Computed values

Ni$_{6}$In$_{2}$N (P4/mmm); r2SCAN; main component V$_{zz}$ of the EFG tensor at In 0.65 ×10²¹ V/m²; asymmetry parameter of the electric field gradient at In 0.00; absolute value of eQV_zz/h at the indium nucleus 12.2 MHz; frequency of the uppermost In NQR line 2.03 MHz; main component V$_{zz}$ of the EFG tensor at N 1.42 ×10²¹ V/m²; asymmetry parameter of the electric field gradient at N 0.00
GdCd$_{4}$O(BO$_{3}$)$_{3}$ (Cm); PBE; atomic volume 12.4 Å³/atom; vs expt.: volume = 12.04 Å³/atom (293 K, diffraction)
Y$_{4}$Si$_{2}$O$_{7}$S$_{3}$ (I4$_{1}$/amd), (001) face, terminated by a half-occupied layer of S, with 4 O beneath, from the bulk band edges; HSE06; VBM depth below vacuum 6.64 eV
Nb$_{2}$CN (I4$_{1}$/amd); PET-OMat-S (machine-learned potential); atomic volume 11.3 Å³/atom
orthorhombic YSi (010)/trigonal TiS$_{2}$ (0001); r2SCAN+rVV10 (remark: this method failed a lab check: work of separation); work of separation 2.11 J m-2
LaZn4 on GaN(0001); r2SCAN with HSE06 band edges (remark: this method failed its lab check); barrier height Φ$_{Bn}$ 1.28 eV; barrier height Φ$_{Bp}$ 1.87 eV
Ir$_{7}$Zn (Fm-3m); PBEsol; polycrystalline shear modulus in the Voigt-Reuss-Hill approximation 180.1 GPa; isotropic Young's modulus in the Voigt–Reuss–Hill (VRH) scheme 461.2 GPa; single-crystal elastic constant C11 511.0 GPa; single-crystal elastic constant C12 270.4 GPa; single-crystal elastic constant C44 236.0 GPa; ν$_{H}$ 0.281
Ti$_{2}$Pd$_{2}$Sn (R-3m), (0001) face, thickness t = 14.2 Å; WC (remark: doubtful: it includes the strain energy of another functional's geometry); surface energy σ 1.75 J m-2
bixbyite indium oxide, Hf-Zn pair (HfIn–ZnIn); HSE06; E$_{bind}$ (positive means attraction) for $\mathrm{Hf_{In}}^{•}$ + $\mathrm{Zn_{In}}^{×}$ ⇌ ($\mathrm{Hf_{In}}$-$\mathrm{Zn_{In}}$)$^{•}$ 0.14 eV; E$_{bind}$ (positive means attraction) for $\mathrm{Hf_{In}}^{•}$ + $\mathrm{Zn_{In}}$′ ⇌ ($\mathrm{Hf_{In}}$-$\mathrm{Zn_{In}}$)$^{×}$ 0.48 eV
CrNbO$_{4}$ (chromium niobate) (P-1); HSEsol; high-frequency relative permittivity 5.49; min ω$_{opt}$(Γ) 96 cm-1; highest zone-centre phonon wavenumber with the longitudinal-optical (LO) correction 867 cm-1; birefringence in the static limit 2.50; frequency of the softest polar mode 96 cm-1
Ba$_{2}$PdGe$_{6}$ (P-3m1); r2SCAN; Bader partial charge averaged over Ba sites 1.29 e; Bader partial charge averaged over Pd sites -0.62 e; Bader partial charge averaged over Ge sites -0.33 e
Hf2ZrAl (P4/mmm); r2SCAN; unscreened free-electron (Drude) plasma energy 3.65 eV; smallest principal Drude plasma energy ħω_p 3.57 eV; lowest plasmon energy 16.69 eV; solar absorptivity of the opaque material 38 %; luminous transmittance of a 10 nm thick film 18 %; width of the photon-energy range with hyperbolic dispersion 0.00 eV
La$_{4}$Ag$_{2}$N (I4/mmm); r2SCAN; width of the photon-energy range with hyperbolic dispersion 0.00 eV; absorptive part ε$_{2}$ of the interband dielectric function averaged from 800 to 2500 nm 24
AgCu$_{7}$ (P2/m), Li dopant on a Cu site (LiCu) (site 5 of 5), 1 in every 28 substituted; PBEsol; D(E) averaged from about 0.4 eV below to about 0.4 eV above E$_{F}$ 0.293 states/eV per atom
PdCr$_{2}$O$_{6}$ (Pnnm), absolute temperature 600 K; r2SCAN+U; phonon frequency at which cumulative κ$_{lat}$ reaches 50% of the total 93 cm-1; phonon frequency at which cumulative κ$_{lat}$ reaches 90% of the total 238 cm-1
Li$_{2}$PdH$_{5}$ (Cmcm); r2SCAN; occupation n_4d per Pd atom 9.1; occupied Pd 4d band centre relative to E$_{F}$ -5.12 eV; occupation n_1s per H atom 1.3; occupied H 1s band centre relative to E$_{F}$ -5.35 eV
Ge3SnC4 (Pm); HSE06; D(E) averaged from about 0.2 eV below to about 0.2 eV above E$_{F}$ 0.170 states/eV per atom
GeSi$_{3}$ (I-42d), ε_[100] = +1.5%, uniaxial; LC-ωPBE; atomic volume 20.1 Å³/atom
EuCuSF (P4/nmm); r2SCAN; electron DOS effective mass 0.21 m_e; effective density of states in the conduction band at 300 K 2.3e+18 cm⁻³; CB1–CB2 separation within the CBM spin channel 0.35 eV; energy distance to the bottom of the conduction band of opposite spin 0.38 eV; hole density-of-states effective mass 42 m_e; N$_{V}$ (300 K) 6.9e+21 cm⁻³
Ca2N on Si(001); r2SCAN with HSE06 band edges (remark: this method failed its lab check); barrier height Φ$_{Bn}$ 0.24 eV; barrier height Φ$_{Bp}$ 0.88 eV
BaTi$_{10}$O$_{20}$ (P-1); r2SCAN+U; formation energy relative to the convex hull 11 meV per atom; theoretical density 4.04 g cm⁻³
PtS2 (R-3m); r2SCAN + spin-orbit coupling (remark: The undoped crystal's own electrons and holes change the coefficient by 10 μV/K or more up to 10¹⁹ per cm³ at 900 K, and the second set's often at heavier doping and lower temperature too. Those values, of which some even have their sign reversed, hang on the gap, and on giving electrons and holes the same relaxation time. r2SCAN usually makes a gap too narrow. HSE06 gives these bands a gap of 1.55 eV); intrinsic charge-carrier density (n$_{i}$, 600 K) 2.6e+16 cm⁻³; intrinsic charge-carrier density (n$_{i}$, 900 K) 1.2e+18 cm⁻³
HfZrO$_{4}$ (HZO), diffusion of interstitial Zn, ordered ferroelectric, q = +2; RPA+ on r2SCAN's orbitals (remark: this method missed its lab check); migration energy barrier in the [1 0 0] direction 1.66 eV
Y3AlC (Pm-3m); HSE06 + spin-orbit coupling; electrical conductivity per relaxation time σ/τ of the undoped material at 300 K 16 ×10¹⁸ per Ω m s; electrical conductivity per relaxation time σ/τ of the undoped material at 600 K 19 ×10¹⁸ per Ω m s; electrical conductivity per relaxation time σ/τ of the undoped material at 900 K 23 ×10¹⁸ per Ω m s
AgAu4Zn3 (P4/mmm); r2SCAN; absorptive part ε$_{2}$ of the interband dielectric function averaged from 800 to 2500 nm 21
CoNbVO$_{6}$ (P1); HSE06; formation energy per atom -2.33 eV/atom
Sn$_{3}$Te$_{3}$Se (P2$_{1}$/m), 119Sn Mössbauer resonance; r2SCAN+rVV10; average isomer shift relative to CaSnO$_{3}$ or SnO$_{2}$ 2.97 mm/s
Hf3TiNi4Ge4 (P-43m); r2SCAN; atomic volume 16.0 Å³/atom
PdGaSn (F-43m); r2SCAN; Bader partial charge averaged over Pd sites -0.89 e; Bader partial charge averaged over Ga sites 0.37 e; Bader partial charge averaged over Sn sites 0.52 e
I4/mmm In(110) on I4/m Nb21S8(100); r2SCAN+rVV10; work of separation 2.24 J m-2; shortest nearest-neighbor distance across the interface 2.96 Å; contact potential difference 0.150 eV
Ta$_{4}$VSi$_{3}$ (I4/mcm); r2SCAN; (ρλ)_max (worst transport axis) 24.5 ×10⁻¹⁶ Ω m²
LiSrSb (Pnma); HSE06 + spin-orbit coupling; Seebeck coefficient along a at zero doping and T = 600 K 540 μV K⁻¹; Seebeck coefficient along a at zero doping and T = 900 K 334 μV K⁻¹; Seebeck coefficient along b at zero doping and T = 600 K -449 μV K⁻¹; Seebeck coefficient along b at zero doping and T = 900 K -281 μV K⁻¹; undoped c-axis Seebeck coefficient at 600 K 344 μV K⁻¹; undoped c-axis Seebeck coefficient at 900 K 152 μV K⁻¹